Calculated properties

Pb5S2I6 (C2/m)
functional: HSEsol
volume: 35.3 Å³/atom
measured: volume 35.26 Å³/atom (diffraction)